First-principles data

* Mn2S3 (R-3c), -1.5% isotropic strain within the (0001) plane: r²SCAN density of states within about 0.2 eV of the Fermi energy 0.433 states/eV per atom, largest single-site spin moment (m_max) 2.832 Bohr magnetons
* La2Rh3Sn5 (Ibam): r²SCAN rms displacement of La along the a axis at 298 K 0.093 Å, rms displacement of La along the b axis at 298 K 0.088 Å, √⟨u_c²⟩ of La at 298 K 0.098 Å, rms displacement of Rh along the a axis at 298 K 0.088 Å, rms displacement of Rh along the b axis at 298 K 0.086 Å, √⟨u_c²⟩ of Rh at 298 K 0.097 Å
* Ir2CuGa (Fm-3m): r²SCAN reflectivity for light of wavelength 450 nm 48 %, reflectivity for light of wavelength 550 nm 47 %, reflectivity for light of wavelength 633 nm 47 %, reflectivity for light of wavelength 650 nm 47 %
* langasite-type La3Ga5HfO14: r²SCAN electron Fröhlich coupling constant 2.97, polaron binding energy E_pol (electron) 131 meV, polaron mass for electrons 0.82 m0, averaged LO-phonon energy E_LO 42 meV
* CsSCN (Pnma): r²SCANh E_f -0.56 eV/atom; vs observed: formation enthalpy -50 kcal/mol (298 K, thiocyanate)
* BeCdSn2P4 (I-4): r²SCAN Cd 4d electron count per atom (filled states) 10, centre of gravity of the occupied Cd 4d states with respect to the top of the valence band -8.33 eV, Sn 5s electron count per atom (filled states) 1.3, centre of gravity of the occupied Sn 5s states with respect to the top of the valence band -8.17 eV, Sn 5p electron count per atom (filled states) 2.2, P 3p electron count per atom (filled states) 3.9
* NiAs-type BaO, conduction electrons: HSE06+SOC maximum PF/τ at room temperature 10 ×10¹⁰ W/(m K² s), maximum PF/τ at 600 K 29 ×10¹⁰ W/(m K² s), maximum PF/τ at 900 K 54 ×10¹⁰ W/(m K² s)
* VWSe2S2 (P-6m2), absolute temperature 600 K: r²SCAN+rVV10 cubic-to-harmonic force ratio in percent at classical thermal displacements 19, percentage share of four-phonon interactions in the scattering of heat-conducting phonons 8, percentage contribution of tunneling to thermal conductivity 0.00
* calcium bromapatite (Ca5(PO4)3Br): r²SCAN mean Bader charge on calcium atoms 1.65 e, mean Bader charge on phosphorus atoms 3.87 e, mean Bader charge on oxygen atoms -1.59 e, mean Bader charge on bromine atoms -0.79 e
* Y2Cr2CSi2 (C2/m), (100) facet, thickness t = 8.5 Å: HSE magnetic moment per atom 0.98 Bohr magnetons per atom
* ZrSn2SSe5 (P3m1), lattice fixed to that of TiSn2SSe5: r²SCAN+rVV10 mean nearest-neighbor separation 2.659 Å, avg. NN distance at the Zr site (6 neighbors) 2.675 Å
* NbIr3 (Pm-3m): HISS V/N 14.5 Å³/atom; vs observed: volume 14.72 Å³/atom (diffraction)
* RbMgScS3 (Cmcm): r²SCAN+rVV10 E_f -1.85 eV/atom
* AtCl3 (Cmc21): r²SCAN+SOC magnitude of the valence-band spin splitting 110 meV, linear spin-splitting coefficient for holes 0.50 eV Å, SOC-induced conduction-band spin splitting 510 meV
* CmPt2Sn (P63/mmc): r²SCAN worst-axis ρ_0λ 26.8 ×10⁻¹⁶ Ω m²
* Cmcm Nb2B3 (010) on I41/amd HfSiO4 (100): r²SCAN+rVV10 with HSE06 band edges (remark: this method failed a lab check: a barrier's change between two metals on one substrate) Φ_Bn 1.99 eV, Φ_Bp 5.30 eV
* AgBC4PN3 (R3m), uniaxially strained by +2.4% along [11-20]: r²SCAN E_strained − E_unstrained 0.275 meV/atom, uniaxial stress (tension positive) 0.245 GPa
* TiSn2S2Se4 (P-3m1), I incorporated on the Se sublattice (ISe) (next to 3 Ti), on 1 of 16 sublattice sites: B3LYP (remark: doubtful) net spin magnetisation per cell 0.500 Bohr magnetons, largest single-site spin moment (m_max) 0.161 Bohr magnetons
* RaCrS2 (P4/nmm): r²SCAN+rVV10 V/N 25.0 Å³/atom
* pyrochlore Bi2Ru2O7: r²SCAN E_f -1.23 eV/atom
* LaScFe2Ge2C (Cm): r²SCAN C46 8.5 GPa
* 2H-LaBr2: r²SCAN+rVV10 ΔE_hull 19 meV/atom, cohesive energy E_c 4.46 eV/atom, ρ 4.93 g/cm3
* Sn5Si7 (Cm), at 3 gigapascals: GGA-PBEsol density of states within about 0.4 eV of the Fermi energy 0.142 states/eV per atom
* BaZnAlSi2 (I-4m2): r²SCAN reflectivity for light of wavelength 450 nm 56 %, reflectivity for light of wavelength 550 nm 55 %, reflectivity for light of wavelength 633 nm 54 %, reflectivity for light of wavelength 650 nm 53 %
* La6SiP2Se3 (C2/m), (001) surface, ending in half a plane of P over La, Se, La and Si: r²SCAN+rVV10 workfunction 2.92 eV
* Sr13Ni2 (P-1): r²SCAN ΔE_hull 16 meV/atom, cohesive energy E_c 2.17 eV/atom, ρ 2.85 g/cm3
* Ta5Mo2 (R-3m), (0001) facet, thickness t = 6.5 Å: HSE density of states within about 0.2 eV of the Fermi energy 1.111 states/eV per atom
* Cr3GeC (Cmcm), j: 0.45, double counting: fixed, bands: r2scan, kelvin: 600: r²SCAN+DMFT at 600 K with J = 0.45 eV and a fixed double counting relative DMFT spectral weight of the magnetic ions at the poorer gap edge (taken as 0 for no gap or a gap set by a wide band) 0.00 %
* MgNiF5 (P21/c), absolute temperature 600 K: r²SCAN+U median mean free path (MFP) of heat-conducting phonons 9.4 nm, median group velocity of heat-carrying phonons 3.0 km s⁻¹, median relaxation time τ of the heat carriers 2.6 ps
* Ti3NbN (Pm-3m): HSE V/N 14.3 Å³/atom
* V6Ge5 (Ibam): r²SCAN mean Bader charge on vanadium atoms 0.87 e, mean Bader charge on germanium atoms -1.04 e
* ZrCu2Hg (Fm-3m): PET-MAD-S 1.6 (machine-learned potential) V/N 16.0 Å³/atom